First-principles data

CoRh2Se4 in C2/m / r²SCAN / distance to the convex hull 34 meV atom⁻¹ / cohesive energy Ec 4.11 eV/atom / DOS(EF) 0.02 per eV per atom / unrenormalized Sommerfeld coefficient γ0 0.35 mJ/(mol K²) / calculated density 7.41 g/cc
Ca2AuZn2As3 in P63/mmc / r²SCAN / distance to the convex hull 23 meV atom⁻¹ / cohesive energy Ec 3.25 eV/atom / DOS(EF) 0.03 per eV per atom / unrenormalized Sommerfeld coefficient γ0 0.56 mJ/(mol K²) / calculated density 6.05 g/cc / formation energy per atom including spin-orbit coupling -0.858 eV/atom
Ta8W in I4/mmm / r2SCAN+rVV10, quasi-harmonic to first order, at constant pressure, with the electrons' part, if any / heat capacity at constant pressure at 300 K (r2SCAN) 226.8 J/(mol K)
a-Ga0.32In0.24Sn0.24Zn0.2Ox / r2SCAN+rVV10 (remark: a learned potential made the glass) / phonon contribution to the entropy at 300 K 2.50 k_B per atom / zero point energy EZP 65.7 meV atom⁻¹
amorphous Hf75Nb25 oxide / r2SCAN+rVV10 (remark: a learned potential made the glass) / phonon contribution to the entropy at 300 K 2.37 k_B per atom / zero point energy EZP 69.5 meV atom⁻¹
Ti2NbZn3 in P4/mmm, (110) surface, 6.0 Å film / PBEsol+DMFT (remark: doubtful: the k-mesh, or the interpolation on it, may be too coarse) / Sommerfeld coefficient γ 35.628 mJ/(mol K²)
K2Cu3MgF12 in R-3m / r²SCAN / distance to the convex hull 7 meV atom⁻¹ / cohesive energy Ec 3.84 eV/atom / DOS(EF) 0.24 per eV per atom / unrenormalized Sommerfeld coefficient γ0 10.3 mJ/(mol K²) / calculated density 3.37 g/cc
Y3ZnGa2 in P4/mmm / r²SCAN / distance to the convex hull 64 meV atom⁻¹ / cohesive energy Ec 3.83 eV/atom / DOS(EF) 0.48 per eV per atom / unrenormalized Sommerfeld coefficient γ0 6.84 mJ/(mol K²) / calculated density 5.76 g/cc
NbAs in I41md / PBEsol / mean coefficient of linear thermal expansion at T = 300 K 6.094 10⁻⁶/K / thermodynamic Grüneisen parameter γth at 300 K 1.467 / molar heat capacity at constant pressure and 300 K 45.96 J/(mol K) / S_298.15 54.08 J/(mol K); vs experimental value: heat capacity = 46.08 J/(mol K) (Weyl semimetal phase, single crystal, 300 K, thermal relaxation calorimetry)
InAlBP3 in Pmn21 / PBEsol / softest optical mode frequency at q = 0 (negative if unstable) 58.13 1/cm / mean coefficient of linear thermal expansion at T = 300 K 3.589 10⁻⁶/K / thermodynamic Grüneisen parameter γth at 300 K 0.533 / molar heat capacity at constant pressure and 300 K 120.84 J/(mol K) / S_298.15 133.74 J/(mol K)
CaY5 in Cm / r²SCAN / distance to the convex hull 40 meV atom⁻¹ / cohesive energy Ec 3.74 eV/atom / DOS(EF) 0.86 per eV per atom / unrenormalized Sommerfeld coefficient γ0 12.24 mJ/(mol K²) / calculated density 3.89 g/cc
BaRh2GaAs in I4mm, +0.5% biaxial strain parallel to (100) / PBEsol+DMFT / Sommerfeld coefficient γ 3.500 mJ/(mol K²)
Ti2NbGa in P4/mmm / r²SCAN / distance to the convex hull 40 meV atom⁻¹ / cohesive energy Ec 4.98 eV/atom / DOS(EF) 1.08 per eV per atom / unrenormalized Sommerfeld coefficient γ0 10.20 mJ/(mol K²) / calculated density 6.54 g/cc
CrV2MoN4 in P-3m1, -1% biaxial strain parallel to (0001) / PBEsol+DMFT / Sommerfeld coefficient γ 8.904 mJ/(mol K²)
Pt5Cu in C2/m / r²SCAN / distance to the convex hull 23 meV atom⁻¹ / cohesive energy Ec 5.46 eV/atom / DOS(EF) 1.13 per eV per atom / unrenormalized Sommerfeld coefficient γ0 15.96 mJ/(mol K²) / calculated density 19.5 g/cc / formation energy per atom including spin-orbit coupling -0.076 eV/atom
amorphous titanium-copper alloy (50 at.% Ti and 50 at.% Cu) / r²SCAN (remark: a learned potential made the glass) / phonon contribution to the entropy at 300 K 3.91 k_B per atom / zero point energy EZP 32.9 meV atom⁻¹
Tb3Ag3Ga8 in Immm / r²SCAN / distance to the convex hull 0.0 meV atom⁻¹ / DOS(EF) 0.20 per eV per atom / unrenormalized Sommerfeld coefficient γ0 6.7 mJ/(mol K²) / calculated density 8.58 g/cc
Y3Zn in Immm / r²SCAN / distance to the convex hull 47 meV atom⁻¹ / cohesive energy Ec 3.62 eV/atom / DOS(EF) 0.96 per eV per atom / unrenormalized Sommerfeld coefficient γ0 9.08 mJ/(mol K²) / calculated density 4.96 g/cc
Fe4Pt in I4/m / r2SCAN, harmonic / ω_upper/ω_lower of the lowest phonon gap (r2SCAN, 1 if none) 1 / r2SCAN ZPE 37.3 meV atom⁻¹ / harmonic vibrational entropy at 298 K from r2SCAN 142.5 J/(mol K)
Ca3Fe2Cu2As4 in P2/c / r²SCAN / distance to the convex hull 8 meV atom⁻¹ / cohesive energy Ec 3.94 eV/atom / DOS(EF) 0.22 per eV per atom / unrenormalized Sommerfeld coefficient γ0 5.7 mJ/(mol K²) / calculated density 5.02 g/cc
Ti6Zn5Sn in Cmmm / r²SCAN / distance to the convex hull 16 meV atom⁻¹ / cohesive energy Ec 3.52 eV/atom / DOS(EF) 0.38 per eV per atom / unrenormalized Sommerfeld coefficient γ0 10.7 mJ/(mol K²) / calculated density 6.33 g/cc / formation energy per atom including spin-orbit coupling -0.290 eV/atom
TaW in P4/nmm / r²SCAN / distance to the convex hull 24 meV atom⁻¹ / cohesive energy Ec 8.04 eV/atom / DOS(EF) 0.60 per eV per atom / unrenormalized Sommerfeld coefficient γ0 2.82 mJ/(mol K²) / calculated density 17.99 g/cc / formation energy per atom including spin-orbit coupling -0.078 eV/atom
CoPt3Se8 in R-3m / PBEsol+DMFT / Sommerfeld coefficient γ 10.72 mJ/(mol K²)
CuAuTe2Se2 in P2/c / r²SCAN / distance to the convex hull 51 meV atom⁻¹ / cohesive energy Ec 2.91 eV/atom / DOS(EF) 0.03 per eV per atom / unrenormalized Sommerfeld coefficient γ0 0.48 mJ/(mol K²) / calculated density 7.50 g/cc / formation energy per atom including spin-orbit coupling -0.088 eV/atom
Zr3Cu4Si2 in P-62m / r²SCAN / CV,m at 50 K 44.1 J/(mol K) / CV,m at 100 K 122.4 J/(mol K) / CV,m at 200 K 186.3 J/(mol K) / CV,m at 298 K 205.2 J/(mol K) / CV,m at 600 K 219.6 J/(mol K) / CV,m at 1000 K 222.3 J/(mol K)
V3Ga2N in P4132 / r²SCAN / distance to the convex hull 5 meV atom⁻¹ / cohesive energy Ec 4.77 eV/atom / DOS(EF) 0.45 per eV per atom / unrenormalized Sommerfeld coefficient γ0 6.42 mJ/(mol K²) / calculated density 7.22 g/cc; vs experimental value: density = 7.01 g/cm³ (cubic, calculated from lattice parameter)
PdAuSn6 in C2/m / r²SCAN / distance to the convex hull 82 meV atom⁻¹ / cohesive energy Ec 3.47 eV/atom / DOS(EF) 0.51 per eV per atom / unrenormalized Sommerfeld coefficient γ0 9.60 mJ/(mol K²) / calculated density 7.78 g/cc / formation energy per atom including spin-orbit coupling -0.091 eV/atom
scheelite-type HfGeO4 / PBEsol / mean coefficient of linear thermal expansion at T = 300 K 4.368 10⁻⁶/K / thermodynamic Grüneisen parameter γth at 300 K 1.042 / molar heat capacity at constant pressure and 300 K 108.72 J/(mol K) / S_298.15 101.16 J/(mol K)
CuNi3Sn3 in Cm / PBEsol+DMFT / Sommerfeld coefficient γ 8.470 mJ/(mol K²)
HfV3B4 in Pmm2 / r²SCAN / distance to the convex hull 80 meV atom⁻¹ / cohesive energy Ec 6.46 eV/atom / DOS(EF) 0.29 per eV per atom / unrenormalized Sommerfeld coefficient γ0 5.52 mJ/(mol K²) / calculated density 7.80 g/cc / formation energy per atom including spin-orbit coupling -0.820 eV/atom
Sc3Ni2Ir in P-3m1 / r²SCAN / distance to the convex hull 3 meV atom⁻¹ / cohesive energy Ec 5.46 eV/atom / DOS(EF) 0.57 per eV per atom / unrenormalized Sommerfeld coefficient γ0 8.10 mJ/(mol K²) / calculated density 7.69 g/cc / formation energy per atom including spin-orbit coupling -0.697 eV/atom
FeRuIr2 in I4/mmm / r²SCAN / distance to the convex hull 71 meV atom⁻¹ / cohesive energy Ec 6.36 eV/atom / DOS(EF) 0.87 per eV per atom / unrenormalized Sommerfeld coefficient γ0 8.24 mJ/(mol K²) / calculated density 16.56 g/cc / formation energy per atom including spin-orbit coupling -0.060 eV/atom